Simulation summary

With r²SCAN+rVV10, we obtain for monoclinic C16H10HgN4S4 (C2) an energy above hull (E_hull) of 232 meV atom⁻¹, a cohesive energy of 5.05 eV per atom, a density ρ of 2.30 g/cm^3 and a formation enthalpy with spin-orbit coupling of 0.062 eV per atom.

With r²SCAN+rVV10, we obtain for rhombohedral ZnPdO3 (R3c) a V/N of 10.3 Å³ per atom.

Calculations on cubic MgPtTe (F-43m) with PET-MAD-S 1.6 (machine-learned potential) (remark: without LO-TO splitting) yield a top zone-centre optical mode of 216 cm⁻¹.

Calculations on hexagonal Mg3AuAl3Si2 (P-62m) with r²SCAN (remark: metallic, and in good metals electrons carry most of the heat) yield a κe (Wiedemann–Franz, 300 K) of 33 W/m·K, a K/μ of 1.71, a longitudinal sound velocity of 6.06 km/s, a vt of 3.47 km/s, a mean sound speed of 3.86 km/s, a Debye temperature θD of 442 K and a theoretical minimum κL of 1.1 W/m·K.

Calculations on trigonal SrSnV2O8 (P-3m1) (under biaxial strain of -1.5% in the (11-20) plane) with r²SCAN yield an E_strained − E_unstrained of 2.690 meV atom⁻¹ and a mean biaxial stress (tension positive) of -1.881 GPa.

Calculations on a neutral La vacancy (site 1 of 3) in La5As4Bi (R-3m) (40-atom cell) with vdW-DF2 yield a N(E) within ~0.4 eV of EF of 0.460 states/eV per atom.

Calculations on orthorhombic NaGdTiO4 (Pbcm) with r²SCAN yield a maximum spin moment within an atomic sphere of 6.83 μB and a min E(other magnetic orders) − min E(altermagnetic orders) of -0.2 meV per magnetic atom.

Calculations on tetragonal GdMnFeGe2 (I-4m2) with HSE06 yield a calculated band gap of 0.00 eV.

Calculations on rhombohedral NaLi2Cu3As2 (R-3m) with r²SCAN yield a ΔEf of -0.42 eV per atom.

With r²SCAN, we obtain for the Mössbauer hyperfine parameters of 193Ir in tetragonal BaCaIr2N2 (P-4m2) an Ir isomer shift relative to Ir metal of 1.77 mm/s.

Calculations on a substitutional N impurity at the O site (N_{O}) in monoclinic La2ScAlO6 (P21/c) (Wyckoff position 4e at (0.33, 0.23, 0.04)) with r²SCAN with HSE06 band edges (remark: further charges may be stable) yield a number of unpaired electrons (q = +3) of 0.00, a number of unpaired electrons (q = +2) of 1, a number of unpaired electrons (q = 0) of 1 and a number of unpaired electrons (q = -1) of 0.00.

Calculations on monoclinic Ca5N2S2 (C2/m) with r²SCAN + SOC yield a valence-band spin splitting Δv of 0.00 meV, a VB spin-splitting coefficient α of 0.00 eV Å, a conduction-electron spin splitting of 0.00 meV and a conduction band spin splitting parameter αc of 0.00 eV Å.

Experimentally, FeSb2O4 (P42/mbc) has a highest zone-centre phonon of 709 cm⁻¹ (polarised Raman). Calculations on tetragonal FeSb2O4 (P42/mbc) with r²SCAN+U, harmonic (remark: without LO-TO splitting) yield a top zone-centre optical mode of 731 cm⁻¹.

Calculations on interstitial F in Ba3HfF10 (Cmcm) (in the growth that favours it most) with r²SCAN with HSE06 band edges yield a defect formation energy ΔHD,q (q = +1, EF = EV) of 0.60 eV, a defect formation energy ΔHD,q (q = 0, EF = EV) of 1.62 eV and a defect formation energy ΔHD,q (q = -1, EF = EV) of 3.27 eV.

With HSE06, we obtain for rhombohedral Ti2NbCo6Ni3 (R3m) ((11-20) plane strained biaxially by +1%, remaining dimensions unchanged) a calculated band gap of 0.00 eV.

With SevenNet-l3i5 (machine-learned potential), we obtain for VPbO2 (R-3m) (+1% uniaxial strain along [11-20]) a minimum optical phonon frequency ω_min at the Γ point (imaginary modes negative) of 47.96 cm⁻¹.

Calculations on monoclinic CuMgBr4 (C2/m) with r²SCAN+rVV10 yield a ΔEf of -1.03 eV per atom.

Calculations on monoclinic SiH2Br6 (C2/c) with r²SCAN+rVV10 yield a calculated band gap of 4.52 eV.

In the lab, V2GeC (P63/mmc) shows a resistivity of 36 μΩ cm (300 K). Calculations on hexagonal V2GeC (P63/mmc) with r²SCAN yield an electrical resistivity along the a axis at 300 K of 28 μΩ cm and an electrical resistivity along the c axis at 300 K of 31 μΩ cm.

Calculations on Zr3NbGa2N2 (P3m1) with SevenNet-0 (machine-learned potential) yield a bulk modulus B of 149 GPa.

Calculations on monoclinic Cd3AsBrCl2 (Pm) with r²SCAN+rVV10 yield a mh* (∥ b) of 0.14 m₀, a hole eff. mass (11° from c) of 2.2 m₀ and a valence-band hole effective mass at an angle of 11° to the reciprocal axis a* of 5.0 m₀.

With HSE06, we obtain for the (100) surface plane of tetragonal RbLiCl2 (P4/nmm) (7.1 Å thin film) a mean nearest-neighbour (NN) spacing of 2.591 Å, a distance between the top and bottom atomic planes of the slab of 5.057 Å and a minimum nearest-neighbour distance of 2.270 Å.

With r²SCAN+rVV10, we obtain for F-43m CuBr(110) on F-43m ZnSe(110) an interfacial work of separation of 0.73 J/m2, a closest approach of atoms across the junction of 2.32 Å and an interface dipole of 0.09 eV.

With r²SCAN, we obtain for tetragonal CaMnPd6 (P4/mmm) a partial DOS of Ca 3d states at EF per eV and Ca atom of 0.20, a partial DOS of Mn 3d states at EF per eV and Mn atom of 0.21 and a partial DOS of Pd 4d states at EF per eV and Pd atom of 0.80.

Calculations on monoclinic ScZn11Si (C2/m) with r²SCAN yield a partial DOS of Sc 3d states at EF per eV and Sc atom of 0.73, a partial DOS of Zn 3d states at EF per eV and Zn atom of 0.007 and a partial DOS of Si 3p states at EF per eV and Si atom of 0.19.

With r²SCAN, we obtain for tetragonal Ti4PdAg (P4/mmm) a bandwidth of hyperbolic dispersion of 0.00 eV and an average interband contribution to Im(ε) in the 800–2500 nm range of 34.

Calculations on orthorhombic AgZn5Al6 (Cmmm) with r²SCAN yield a λ_dip (reflectance) of 570 nm and a reflectivity at the bottom of the spectral dip of 74 %.

Experiment gives SiP (Cmc21) a density of 2.4 g/cm³ (powder). Calculations on monoclinic SiP (C2/m) with r²SCAN+rVV10 yield an energy above hull (E_hull) of 0.0 meV atom⁻¹, a cohesive energy of 4.35 eV per atom and a density ρ of 2.37 g/cm^3.

With G0W0@r²SCAN (with r²SCAN's spin-orbit coupling added), we obtain for triclinic RuSi4P4 (P1) a calculated G₀W₀+SOC gap difference Eg(direct) − Eg(fundamental) of 0.44 eV.

Calculations on a neutral Ga vacancy (V_{Ga}) (10-fold site) in hexagonal BaCo2Ga9 (P6/mmm) (24-atom supercell, elemental reference states) with r²SCAN yield a formation enthalpy of 1.31 eV.

With r²SCAN, we obtain for hexagonal K2NiF6 (P63mc) (temperature: 300) a phonon thermal conductivity along the c axis at 300 K from r2SCAN Boltzmann transport calculations of 0.80 W/m·K.

Calculations on α-Ta with r²SCAN yield a net magnetization of 0.00 μB per atom.